MACE-MPA-0 (machine-learned potential) gives CuCo5 (Cmmm) a G_VRH of 92.74 GPa, a Hill-averaged Young's modulus of 238.5 GPa, a ν (Hill average) of 0.286, a longitudinal wave velocity of the polycrystalline aggregate of 5.886 km/s, a S-wave velocity of the polycrystalline material of 3.223 km/s and a θD from the mean sound velocity of 479.6 K.

PET-OMat-S (machine-learned potential) predicts that VZrO4 (C2/m) has a G_VRH of 48.94 GPa, a Hill-averaged Young's modulus of 131.8 GPa and a ν (Hill average) of 0.347.

PET-MAD-S 1.6 (machine-learned potential) predicts that sodium hexafluorozirconate (P-31m) has a G_VRH of 23.86 GPa, a Hill-averaged Young's modulus of 61.40 GPa, an elastic constant C11 of 68.09 GPa, an elastic constant C12 of 30.14 GPa, an elastic constant C13 of 41.06 GPa and an elastic constant C33 of 75.30 GPa.

PET-OMAD-S (machine-learned potential) gives SbAsBi6 (R3m) a G_VRH of 15.73 GPa, a Hill-averaged Young's modulus of 41.12 GPa, a ν (Hill average) of 0.307, a longitudinal wave velocity of the polycrystalline aggregate of 2.470 km/s, a S-wave velocity of the polycrystalline material of 1.304 km/s and a θD from the mean sound velocity of 135.9 K.

DFT (PBEsol) predicts that TaNa3SSe3 (R3m) has a G_VRH of 3.33 GPa, a Hill-averaged Young's modulus of 8.75 GPa, an elastic constant C11 of 11.80 GPa, an elastic constant C12 of 4.36 GPa and an elastic constant C13 of 7.09 GPa.

MACE-MPA-0 (machine-learned potential) gives CeTi2B2 (I4/mmm) a G_VRH of 55.05 GPa, a Hill-averaged Young's modulus of 146.4 GPa, an elastic constant C11 of 187.8 GPa, an elastic constant C12 of 149.3 GPa, an elastic constant C13 of 93.91 GPa and an elastic constant C33 of 239.8 GPa.

SevenNet-l3i5 (machine-learned potential) gives zinc-blende cadmium oxide a G_VRH of 19.82 GPa, a Hill-averaged Young's modulus of 55.79 GPa, an energy relative to wurtzite of 10.24 meV atom⁻¹ and a ν (Hill average) of 0.407.

SevenNet-0+D3(BJ) (machine-learned potential) gives Sn2ZrHf2S10 (Cm) a G_VRH of 20.24 GPa, a Hill-averaged Young's modulus of 51.40 GPa and a ν (Hill average) of 0.270.

PET-OMat-S (machine-learned potential) gives Au4Rh3Ru (C222) a G_VRH of 56.38 GPa, a Hill-averaged Young's modulus of 152.7 GPa, a max. Γ phonon freq. (computed cell) of 197.8 cm^-1, an energy of mixing ΔE_mix (reference states: RhAu and RuAu, both in space group I41/amd) of 4.109 meV atom⁻¹, a ν (Hill average) of 0.354 and a longitudinal wave velocity of the polycrystalline aggregate of 3.988 km/s.

PET-OMat-S (machine-learned potential) predicts that cobalt metaphosphate (P-31m) (remark: not the ground state) has a G_VRH of 104.0 GPa, a Hill-averaged Young's modulus of 260.9 GPa, an elastic constant C11 of 465.8 GPa, an elastic constant C12 of 154.7 GPa, an elastic constant C13 of 63.95 GPa and an elastic constant C33 of 226.5 GPa.

MACE-MPA-0 (machine-learned potential) predicts that LuAcSe3 (Cmcm) has a G_VRH of 28.54 GPa, a Hill-averaged Young's modulus of 73.24 GPa, a ν (Hill average) of 0.283, a longitudinal wave velocity of the polycrystalline aggregate of 3.541 km/s, a S-wave velocity of the polycrystalline material of 1.948 km/s and a θD from the mean sound velocity of 212.4 K.

PET-OMat-S (machine-learned potential) predicts that CuCd8 (C2/m) has a G_VRH of 10.91 GPa, a Hill-averaged Young's modulus of 30.06 GPa, a ν (Hill average) of 0.378, a longitudinal wave velocity of the polycrystalline aggregate of 2.607 km/s, a S-wave velocity of the polycrystalline material of 1.154 km/s and a θD from the mean sound velocity of 139.1 K.

rev-vdW-DF2 gives Te2P2Se (R-3m) a G_VRH of 26.86 GPa, a Hill-averaged Young's modulus of 66.10 GPa, an elastic constant C11 of 114.4 GPa, an elastic constant C12 of 24.69 GPa and an elastic constant C13 of 21.39 GPa.

EAM (force field) predicts that MgFePd6 (Cmcm) has a G_VRH of 41.06 GPa, a Hill-averaged Young's modulus of 113.9 GPa, a max. Γ phonon freq. (computed cell) of 387.1 cm^-1, a relative energy E_rel (reference: I4mm ordering) of 24.48 meV atom⁻¹, a ν (Hill average) of 0.387 and a longitudinal wave velocity of the polycrystalline aggregate of 4.737 km/s.

PET-MAD-S 1.6 (machine-learned potential) gives Al2Cu3Y2 (C2/m) a G_VRH of 36.17 GPa, a Hill-averaged Young's modulus of 93.95 GPa, a max. Γ phonon freq. (computed cell) of 304.2 cm^-1, a ν (Hill average) of 0.299, a longitudinal wave velocity of the polycrystalline aggregate of 4.785 km/s and a S-wave velocity of the polycrystalline material of 2.563 km/s.

PET-OMAD-S (machine-learned potential) gives ZrTaV4 (I212121) a G_VRH of 22.97 GPa, a Hill-averaged Young's modulus of 65.55 GPa, a max. Γ phonon freq. (computed cell) of 332.9 cm^-1, a relative energy E_rel (reference: Pmma ordering) of -0.479 meV atom⁻¹, a ν (Hill average) of 0.427 and a longitudinal wave velocity of the polycrystalline aggregate of 4.561 km/s.

DFT (PBEsol) predicts that In5PAs3Sb (R3m) has a G_VRH of 24.52 GPa, a Hill-averaged Young's modulus of 63.86 GPa, an elastic constant C11 of 90.55 GPa, an elastic constant C12 of 38.55 GPa, an elastic constant C13 of 31.68 GPa and an elastic constant C33 of 99.60 GPa.

PET-OMat-S (machine-learned potential) predicts that magnesium orthogermanate (Fddd) has a G_VRH of 52.72 GPa, a Hill-averaged Young's modulus of 135.7 GPa, a ν (Hill average) of 0.287, a longitudinal wave velocity of the polycrystalline aggregate of 6.794 km/s, a S-wave velocity of the polycrystalline material of 3.716 km/s and a θD from the mean sound velocity of 546.4 K. Measurements on Mg2GeO4 (Pnma) find a longitudinal speed of sound of 7.4 km/s (polycrystal, 98.3% dense, 293 K, ultrasonic) and a transverse speed of sound of 4.22 km/s (polycrystal, 98.3% dense, 293 K, ultrasonic). Measurements on Mg2GeO4 (spinel, Fd-3m) find a shear modulus of 110 GPa (single crystal, 298 K).

MACE-MPA-0 (machine-learned potential) gives Ti4CaBa3O10 (I4/mmm) a G_VRH of 50.69 GPa, a Hill-averaged Young's modulus of 132.8 GPa, an elastic constant C11 of 258.1 GPa, an elastic constant C12 of 80.53 GPa, an elastic constant C13 of 71.91 GPa and an elastic constant C33 of 136.4 GPa.

MACE-MPA-0 (machine-learned potential) gives AlB4P5 (Imm2) a G_VRH of 61.24 GPa, a Hill-averaged Young's modulus of 154.3 GPa, a ν (Hill average) of 0.260, an empirical Vickers hardness estimate of 9.247 GPa, a longitudinal wave velocity of the polycrystalline aggregate of 8.090 km/s and a S-wave velocity of the polycrystalline material of 4.609 km/s.

MACE-MPA-0 (machine-learned potential) gives TiIrRh (P2/c) (2 + 2 superlattice) a G_VRH of 104.8 GPa, a Hill-averaged Young's modulus of 273.8 GPa, a ν (Hill average) of 0.307, a longitudinal wave velocity of the polycrystalline aggregate of 5.383 km/s, a S-wave velocity of the polycrystalline material of 2.841 km/s and a θD from the mean sound velocity of 386.7 K.

PET-OMat-S (machine-learned potential) gives AlSn2Ni2 (P-3m1) a G_VRH of 26.27 GPa, a Hill-averaged Young's modulus of 71.50 GPa, an elastic constant C11 of 147.8 GPa, an elastic constant C12 of 73.46 GPa, an elastic constant C13 of 67.71 GPa and an elastic constant C33 of 89.32 GPa.

SevenNet-l3i5 (machine-learned potential) gives Cu4PtCoSc6 (C2/m) a G_VRH of 33.09 GPa, a Hill-averaged Young's modulus of 89.73 GPa, a max. Γ phonon freq. (computed cell) of 236.7 cm^-1, an energy of mixing ΔE_mix (reference states: Sc3CoCu2 and Sc3PtCu2, both in space group Cmmm) of 3.562 meV atom⁻¹, a ν (Hill average) of 0.356 and a longitudinal wave velocity of the polycrystalline aggregate of 4.851 km/s.

PET-MAD-S 1.6+D3(BJ) (machine-learned potential) predicts that Cu8SF6 (R-3) (remark: doubtful: it relaxed to a cell whose proportions differ from the given one's by over 8%) has a G_VRH of 10.85 GPa, a Hill-averaged Young's modulus of 30.53 GPa, an elastic constant C11 of 71.53 GPa, an elastic constant C12 of 42.83 GPa, an elastic constant C13 of 47.61 GPa and an elastic constant C33 of 73.37 GPa.

PET-OMat-S (machine-learned potential) predicts that Li6Ni (R-3m) has a G_VRH of 5.77 GPa, a Hill-averaged Young's modulus of 15.92 GPa, an elastic constant C11 of 39.52 GPa, an elastic constant C12 of 15.91 GPa, an elastic constant C13 of 11.27 GPa and an elastic constant C33 of 41.72 GPa.

PET-OMAD-S (machine-learned potential) predicts that Cu2LaSrP2 (P-3m1) has a G_VRH of 49.68 GPa, a Hill-averaged Young's modulus of 123.4 GPa, an elastic constant C11 of 159.8 GPa, an elastic constant C12 of 33.16 GPa, an elastic constant C13 of 57.59 GPa and an elastic constant C33 of 106.0 GPa.

DFT (PBEsol) predicts that GaAl4N5 (I-4m2) has a G_VRH of 116.2 GPa, a Hill-averaged Young's modulus of 291.9 GPa, an elastic constant C11 of 395.1 GPa, an elastic constant C12 of 47.34 GPa and an elastic constant C13 of 157.1 GPa.

MACE-MPA-0 (machine-learned potential) gives Co2Mo (Cmcm) a G_VRH of 90.34 GPa, a Hill-averaged Young's modulus of 238.5 GPa, a ν (Hill average) of 0.320, a longitudinal wave velocity of the polycrystalline aggregate of 5.906 km/s, a S-wave velocity of the polycrystalline material of 3.037 km/s and a θD from the mean sound velocity of 441.3 K.

r2SCAN meta-GGA predicts that HgZn3Se2Te2 (Amm2) has a G_VRH of 21.90 GPa, a Hill-averaged Young's modulus of 57.70 GPa, a ν (Hill average) of 0.318, a longitudinal wave velocity of the polycrystalline aggregate of 3.635 km/s, a S-wave velocity of the polycrystalline material of 1.879 km/s and a θD from the mean sound velocity of 208.5 K.

PET-OMAD-S (machine-learned potential) gives zinc metasilicate (R32) a G_VRH of 86.34 GPa, a Hill-averaged Young's modulus of 229.5 GPa, an elastic constant C11 of 357.8 GPa, an elastic constant C12 of 213.0 GPa, an elastic constant C13 of 112.3 GPa and an elastic constant C33 of 427.7 GPa.

PET-OMAD-S (machine-learned potential) predicts that Li2Au2SeS (C2/m) (2 + 2 superlattice) has a G_VRH of 8.54 GPa, a Hill-averaged Young's modulus of 23.15 GPa, a ν (Hill average) of 0.356, a longitudinal wave velocity of the polycrystalline aggregate of 2.478 km/s, a S-wave velocity of the polycrystalline material of 1.173 km/s and a θD from the mean sound velocity of 137.9 K.

SevenNet-0 (machine-learned potential) gives Al4ScCuO8 (R3m) a G_VRH of 80.16 GPa, a Hill-averaged Young's modulus of 211.1 GPa, an elastic constant C11 of 303.3 GPa, an elastic constant C12 of 129.4 GPa, an elastic constant C13 of 129.0 GPa and an elastic constant C33 of 348.7 GPa.